Crystal, Space group, System, experimental value, Method, Remark, Result
ThOTe (001) deposited on Si (100), -, -, -, r2SCAN+rVV10 with HSE06 band edges, -, valence band offset (ThOTe relative to Si) -0.42 eV; conduction band offset (ThOTe relative to Si) -1.00 eV
SnKPS4, "P2_1/c, no. 14", "fluorine-on-sulfur substitution, site 4e at 0.39 0.75 0.85, in the growth that favours it most", -, r2SCAN with HSE06 band edges, -, defect formation energy with EF halfway between the VBM and CBM 0.78 eV
ScPt3 (110)/CuGaSe2 (110), -, -, -, r2SCAN+rVV10, this method failed a lab check: work of separation, work of separation W_sep 2.21 J m-2
AlIn2N3, "Cmc2_1, no. 36", -, -, an estimate of the branch point (r2SCAN+rVV10), -, branch-point energy relative to the valence band maximum 1.55 eV
zinc thioindate, "P6_3mc, no. 186", -, "band gap 2.4 eV (hexagonal, powder, UV-vis diffuse reflectance)", HSE, -, theoretical lowest direct bandgap 1.08 eV; theoretical fundamental gap including spin–orbit effects 1.07 eV
ScSb (100)/hexagonal BN (0001), -, -, -, r2SCAN+rVV10, -, minimum interfacial distance 3.81 Å; interface dipole Δ 0.33 eV
Ta5Nb4Pd, P4/mmm, -, -, r²SCAN, -, Pd-site Vzz -8.16 ×10²¹ V/m²; EFG asymmetry parameter η at the Pd site 0.00; magnitude of the Pd quadrupole coupling constant 130 MHz; highest NQR transition frequency for Pd 39.0 MHz
LaTi11O20, P-1, -, -, r2SCAN+U, -, shortest Ti–O distance 1.85 Å; shortest La–O distance 2.39 Å